InGa2Sb3 (space group Cc), Sb on In's site, in the growth that favours it most | r2SCAN+rVV10 with HSE06 band edges (remark: further charges may be stable) | ΔH_f (E_F = E_VBM + E_g/2) 1.46 eV
trigonal SrCaNiF6 (space group #163) | r2SCAN+U | second-order elastic constant C11 107 GPa | second-order elastic constant C12 60.3 GPa | second-order elastic constant C13 55.9 GPa | second-order elastic constant C33 67.9 GPa | second-order elastic constant C44 39.4 GPa | second-order elastic constant C15 8.2 GPa
NaCrP2Se6 (space group C2) | r2SCAN+rVV10 | magnetization 0.15 T
hexagonal YCuIn (space group #189), neutral Cu vacancy, lattice site 1a (0 0 0), μ_Cu at the Cu-rich limit | r2SCAN | formation enthalpy 0.68 eV
hexagonal V3W2B4C3 (space group #187) | r2SCAN | D_calc 9.42 g cm⁻³ | energy relative to the most stable decomposition products 82 meV per atom | atomisation energy per atom 6.95 eV atom⁻¹ | total DOS at the Fermi energy 0.36 per eV per atom
orthorhombic FeNi (space group #62) | r2SCAN | n(Fe 3d) per atom summed over filled states 6.7 | occupied Fe 3d band center relative to the Fermi level -3.09 eV | n(Ni 3d) per atom summed over filled states 8.8 | occupied Ni 3d band center relative to the Fermi level -2.40 eV
orthorhombic ordered ZrSe1.5S0.5 (space group #31) | r2SCAN+rVV10 | average self-force constant of Zr 153 N/m | average self-force constant of Se 114 N/m | average self-force constant of S 121 N/m
Y3Fe2Cd (space group P4/mmm) | PBEsol+DMFT | largest long-lived d-shell local moment in the paramagnetic state 1.172 μB | largest instantaneous d-electron local moment 2.015 μB | effective mass enhancement 2.083
LuAl (space group Pm-3m) | r2SCAN | D_calc 7.831 g cm⁻³ | mean distance to the closest neighbouring atom 3.030 Å | lattice parameter along the a axis 3.499 Å | mean distance between the lutetium site and the 8 closest atoms 3.030 Å
monoclinic NaPb2MnBr8 (space group #10) | HSE06 | magnitude of the largest Mn magnetic moment within atomic spheres 4.38 μB
Mg3Pt2In (space group P4/mmm) | HSE06 | wavenumber of the lowest-lying optical phonon at the Brillouin zone centre (negative if imaginary) 56.03 cm-1
K(110) on molybdenum disilicide-structured MoSi2(001) | r2SCAN+rVV10 | work of separation (WoS) 1.05 J/m² | W_ad (capped at 2γ_metal) 0.26 J/m² | Young's contact angle 0 degrees | equilibrium interfacial distance d_0 2.57 Å
hexagonal Sr3AuAl3Ge2 (space group #189) | r2SCAN | second-order elastic constant C11 89.1 GPa | second-order elastic constant C12 35.8 GPa | second-order elastic constant C13 35.3 GPa | second-order elastic constant C33 127 GPa | second-order elastic constant C44 57.0 GPa
BaMgCu2 (space group R-3m), on the lattice of BaMgAu2 | r2SCAN | mean distance to the closest neighbouring atom 2.836 Å | mean distance between the copper site and the 10 closest atoms 3.079 Å
hexagonal BaPd4Ga6 (space group #187) | r2SCAN | interband contribution to ε_2 at 0.5 eV 106 | interband contribution to ε_2 at 0.75 eV 80 | interband contribution to ε_2 at 1 eV 49 | interband contribution to ε_2 at 1.25 eV 29 | interband contribution to ε_2 at 1.5 eV 25 | interband contribution to ε_2 at 2 eV 15
Ba5P2O2 (space group Ima2), holes | HSE06 + spin-orbit coupling | Seebeck coefficient α for a doping density of 1e+18/cm³ at 900 K 748 μV K⁻¹ | Seebeck coefficient α for a doping density of 1e+19/cm³ at 900 K 549 μV K⁻¹ | Seebeck coefficient α for a doping density of 1e+20/cm³ at 900 K 352 μV K⁻¹ | Seebeck coefficient α for a doping density of 1e+21/cm³ at 900 K 160 μV K⁻¹
amorphous Si4O5N2, Ga on Si's site | HSE06 (remark: this method missed its lab check in oxides; a learned potential made the glass; HSE06 spreads holes too much in silica; only 3 of 6 sites gave a value) | standard deviation over sites of the vertical charge transition level above the VBM, charge -2 to -1 0.09 eV
rhombohedral YMn4Se8 (space group #166) | r2SCAN | Y 4d PDOS at E_F (states/eV/Y atom) 0.14 | Mn 3d PDOS at E_F (states/eV/Mn atom) 0.31 | Se 4p PDOS at E_F (states/eV/Se atom) 0.38
cubic MgAl2O4(111) on hexagonal GaN(11-20) | r2SCAN+rVV10 | work of interfacial separation 1.96 J/m² | minimum interfacial distance 1.79 Å | potential step due to the interface dipole -1.84 eV
AuAlS2 (space group Pccm) | r2SCAN+rVV10 | shortest Al–S distance 2.28 Å | shortest Au–S distance 2.32 Å
monoclinic BaYF5 (space group #15), T = 300 K | r2SCAN | heat-carrier mean free path (median) 12 nm | median group velocity of heat-carrying phonons 2.4 km/s | median τ_ph (heat carriers) 4.2 ps
rhombohedral KUF6 (space group #148) | r2SCAN | ΔE_f -3.70 eV atom⁻¹; vs expt.: KUF6 (C2/m): formation enthalpy = -2715 kJ/mol (298.15 K, solution calorimetry)
tetragonal Zn2AsI (space group #122) | r2SCAN+rVV10 | κ_L along a at 300 K (BTE, r2SCAN) 1.17 W/m-K | lattice thermal conductivity along the b axis at 300 K (BTE, r2SCAN) 1.17 W/m-K | phonon thermal conductivity along the c axis at 300 K from r2SCAN Boltzmann transport calculations 1.39 W/m-K | phonon mean-free-path at a normalised accumulated thermal conductivity of 0.5 at 300 K (Peierls–Boltzmann equation, r²SCAN) 16.1 nm | Tr(κ_L)/3 of the isotopically pure material at 300 K (BTE, r2SCAN functional) 1.25 W/m-K | 4-phonon to total scattering rate ratio for heat-carrying modes (phonon BTE, r2SCAN, 300 K) 21.0 %
Hf5Si4 (space group P41212), (100) surface, ending in Si over half a plane of Hf and Hf2Si | r2SCAN | work function φ 4.13 eV